First-principles data

r2SCAN+rVV10 run on Rb2MgGeBr6 (space group P21/c) finished: volume per atom = 30.2 Å3/atom
r²SCAN run on RbTl4Cl5 (space group #4) finished: net magnetization = 0.00 μB per atom
PBEsol run on defect chalcopyrite HgGa2S4 (space group I-4) finished: lattice parameter a = 5.511 Å, unit-cell parameter c = 10.23 Å, crystal density = 5.005 g/cc; vs measured: a = 5.511, c = 10.239 Å (diffraction), density = 5 g/cm³ (defect chalcopyrite)
r²SCAN run on Li2SrPb (space group #225) finished: crystal density = 5.39 g/cc, cohesive energy (E_coh) = 2.45 eV/atom, N(EF) = 0.04 per eV per atom
DD-r2SCANH with spin-orbit coupling run on RbBaAlF6 (space group #186) finished: theoretical energy band gap = 13.58 eV
rigid-ion Morse (force field) run on stishovite (SiO2) (space group P42/mnm), at 4 GPa finished: volume per atom = 8.2 Å3/atom; vs measured: SiO2 (P42/mnm) at ambient pressure: volume = 7.75 Å³/atom (diffraction)
PBE run on Mn2TaSi (space group #225) finished: ΔEf = -0.38 eV/atom
r²SCAN run on CaZn2Sb2 (space group #164), at 1.5 GPa finished: volume per atom = 24.8 Å3/atom; vs measured: CaZn2Sb2 (P-3m1) at ambient pressure: volume = 25.50 Å³/atom (diffraction)
r2SCAN+rVV10 run on CdO (space group #136), (001) face, 5.4 Å film finished: surface electron affinity χ = 4.92 eV
HSE06 run on Bi2ThO4F2 (space group #141) finished: theoretical Eg^dir = 3.50 eV
r2SCAN+rVV10 run on Ba13Pd2Pt5 (space group #12) finished: volume per atom = 43.1 Å3/atom
PET-OMAD-S (machine-learned potential) run on B4 MgSe finished: min. optical phonon freq. at Γ (imag. as negative) = 42.08 cm^-1